Computed values

With r2SCAN+D3(BJ)-ATM, we obtain for InGaSeTe (P3m1) a volume of 30.2 Å^3/atom.

Calculations on tetragonal bismuth oxyiodide (001)/cubic germanium (100), lattice match 2 with r2SCAN+rVV10 with HSE06 band edges yield a hole barrier from the film into the substrate of -2.47 eV and an electron barrier from the substrate into the film of -1.13 eV.

Calculations on C8H10ClN3O2 (P-1) with r2SCAN+rVV10 yield a Bader volume averaged over C sites of 8.8 Å3, a Bader volume averaged over H sites of 4.2 Å3, a Bader volume averaged over O sites of 17.5 Å3, a Bader volume averaged over N sites of 14.8 Å3 and a Bader volume averaged over Cl sites of 36.1 Å3.

Calculations on TiSr2Si2O8 (P4bm) with DFT-r2SCAN yield a Bader volume averaged over Sr sites of 18.1 Å3, a Bader volume averaged over Ti sites of 7.6 Å3, a Bader volume averaged over Si sites of 2.8 Å3 and a Bader volume averaged over O sites of 16.0 Å3.

With DFT-HSE06, we obtain for BaNb2O6 (P4/m) a computed minimum direct band gap of 3.75 eV and a computed Eg (with SOC) of 3.22 eV. As measured, BaNb2O6 (C2221) has a band gap of 3.77 eV (powder, diffuse reflectance) and a band gap of 3.84 eV (powder, diffuse reflectance).

Calculations on ZnBeSi2P4 (I-4) with DFT-r2SCAN yield a ratio of bulk modulus to shear modulus of 1.44, a speed of sound (longitudinal) of 7.92 km/s, a transverse elastic wave velocity vt of 4.76 km/s, an average sound velocity of 5.27 km/s, a Debye temperature (ΘD) of 601 K and a lower limit of lattice thermal conductivity of 1.4 W m⁻¹ K⁻¹.

With DFT-r2SCAN, we obtain for Au2ZnO4 (I41/amd) (at 300 kelvin) a phononic part of the thermal conductivity of 9.4 W m⁻¹ K⁻¹, a lattice thermal conductivity κl in the absence of isotopic disorder of 9.4 W m⁻¹ K⁻¹, a lattice thermal conductivity including grain-boundary scattering (100 nm grains) of 6.7 W m⁻¹ K⁻¹, a lattice thermal diffusivity of 4.1 mm²/s, a constant-volume heat capacity of 2.27 MJ/(m³ K) and a Cv-weighted anharmonic phonon linewidth as % of frequency of 1.8.

Calculations on HfZrTiPd4As4 (Pm) with DFT-HSE06 yield a computed bandgap of 0.00 eV.

With r2SCAN with HSE06 band edges, we obtain for a Va_Si center in ordered ZnSiAs0.5P1.5 (C2) (at the defect's most favorable μ limit) (remark: further charges may be stable) a defect formation energy ΔHD,q (q = -4, EF = EV) of 9.16 eV.

Calculations on α-PbO2 (Pbcn) with r2SCANh yield a computed bandgap of 0.22 eV. In the lab, PbO2 (β, P42/mnm) shows an optical gap of 1.7 eV.

With DFT-r2SCAN, we obtain for HfZrO4 (Cmmm) (at 600 K) a frequency at 50% cumulative lattice thermal conductivity of 89 cm⁻¹ and a frequency at 90% cumulative lattice thermal conductivity of 261 cm⁻¹.

Calculations on Sc5GeTe4 (I4/m) with DFT-r2SCAN (remark: without LO-TO splitting) yield a highest-frequency Γ mode without LO–TO splitting of 255 cm⁻¹.

Calculations on PtV2Ti (Ama2) with DFT-r2SCAN yield a titanium 3d density of states at the Fermi energy per eV per titanium atom of 0.44, a vanadium 3d density of states at the Fermi energy per eV per vanadium atom of 0.78 and a platinum 5d density of states at the Fermi energy per eV per platinum atom of 0.19.

With HSE06 with spin–orbit coupling, we obtain for CB electrons in SnHfO3 (R-3) a thermopower at room temperature for a doping level of 1e+18 cm⁻³ of -670 μV/K, a thermopower at room temperature for a doping level of 1e+19 cm⁻³ of -472 μV/K, a thermopower at room temperature for a doping level of 1e+20 cm⁻³ of -274 μV/K and a thermopower at room temperature for a doping level of 1e+21 cm⁻³ of -87 μV/K.

With r2SCAN+rVV10, we obtain for Np2K2Se5 (Cmce) a saturation magnetisation μ_0M_s of 0.28 T.

With DFT-PBEsol, we obtain for the (11-20) surface of CsCrTe2 (R-3m) (8.3 Å film) an E_vac − EF of 3.18 eV.

Calculations on Na4Ca2SiP4 (Cc) with r2SCAN shifted to the HSE06 gap yield a RI (long-wavelength limit) of 2.54, an ion-clamped dielectric constant of 6.46, a n at 589 nm of 2.88, a zero-frequency electronic birefringence Δn(0) of 0.042, an optical anisotropy Δn (589 nm) of 0.092 and an absorption threshold for vertical transitions at α = 1 μm⁻¹ of 1.99 eV.

With MS-PBEl, we obtain for PdCo2TiSi5 (P3m1) an average DOS within approximately ±0.2 eV of the Fermi level of 0.423 states/eV per atom.

With r2SCAN+U+rVV10, we obtain for FeSb2F8 (P-1) a 44 component of the elastic stiffness tensor in Voigt notation of 34.7 GPa, a 55 component of the elastic stiffness tensor in Voigt notation of 18.0 GPa, a 66 component of the elastic stiffness tensor in Voigt notation of 21.0 GPa, a 14 component of the elastic stiffness tensor in Voigt notation of 5.5 GPa, a 15 component of the elastic stiffness tensor in Voigt notation of 6.4 GPa and a 16 component of the elastic stiffness tensor in Voigt notation of 1.6 GPa.

Calculations on ordered In1.5Al0.5NP (Amm2) with DFT-PBEsol yield a computed occupied-unoccupied gap of 0.000 eV.

With r2SCAN+rVV10, we obtain for TaOsAs (Pnma) a density ρ of 16.14 g cm⁻³, a decomposition energy (negative if stable) of 249 meV per atom, a cohesive energy of 6.79 eV atom⁻¹ and a density of states at the Fermi level of 0.24 per eV per atom.

With HSE06+D3, we obtain for DyTlSe2 (R-3m) a density ρ of 7.96 g cm⁻³ and a decomposition energy (negative if stable) of -38 meV per atom. Measurements on DyTlSe2 (R-3m) find a density of 7.44 g/cm³ (α-NaFeO2 type, X-ray).

With rev-vdW-DF2, we obtain for Pt11AsS24 (R-3) a ΔHf of -0.38 eV atom⁻¹.

With r2SCAN+rVV10, we obtain for C32H22Cd2N6O14 (P-1) an effective mass of holes at 2° to the b-axis of 6.0 m_0 and a hole effective mass at 10 degrees from the direction perpendicular to the bc plane of 27 m_0.

With r2SCAN+rVV10, we obtain for Bi2AlBa (P4/nmm) a shortest Al–Bi bond length of 2.60 angstrom and a shortest Ba–Bi bond length of 3.50 angstrom.

Calculations on K4CaBr6 (R-3c) with r2SCAN+rVV10 yield a volume of 33.3 Å^3/atom.

With DFT-r2SCAN, we obtain for Sc4CNS2 (P2/m) a 11 component of the elastic stiffness tensor in Voigt notation of 277 GPa, a 12 component of the elastic stiffness tensor in Voigt notation of 76.0 GPa, a 13 component of the elastic stiffness tensor in Voigt notation of 72.8 GPa, a 22 component of the elastic stiffness tensor in Voigt notation of 277 GPa, a 23 component of the elastic stiffness tensor in Voigt notation of 73.7 GPa and a 33 component of the elastic stiffness tensor in Voigt notation of 265 GPa.

Calculations on a C_N center in ZnMg2N2 (I4/mmm) with DFT-HSE06 yield a (3+/2+) thermodynamic transition level above the valence band edge of 0.24 eV, a (3+/2+) thermodynamic transition level below the conduction band edge of 1.09 eV, a (0/-) thermodynamic transition level above the valence band edge of 0.96 eV and a (0/-) thermodynamic transition level below the conduction band edge of 0.37 eV.

With DFT-r2SCAN, we obtain for SnCuAgTe3 (P21/m) a minimum first-shell distance around Sn of 2.994 angstrom and a longest Sn–X distance (X = first-shell neighbor) of 3.091 angstrom.

Calculations on an O_i center in calcium metagermanate (P-1) (at the defect's most favorable μ limit) with r2SCAN with HSE06 band edges yield a defect formation enthalpy with the Fermi energy at midgap of 2.33 eV.

Calculations on Ca26SrO27 (Fm-3m) with r2SCAN0 yield a net magnetic moment μ of 0.00 μ_B/atom.

Calculations on ScMgB (R-3m) with DFT-r2SCAN yield a ΔHf of -0.45 eV atom⁻¹.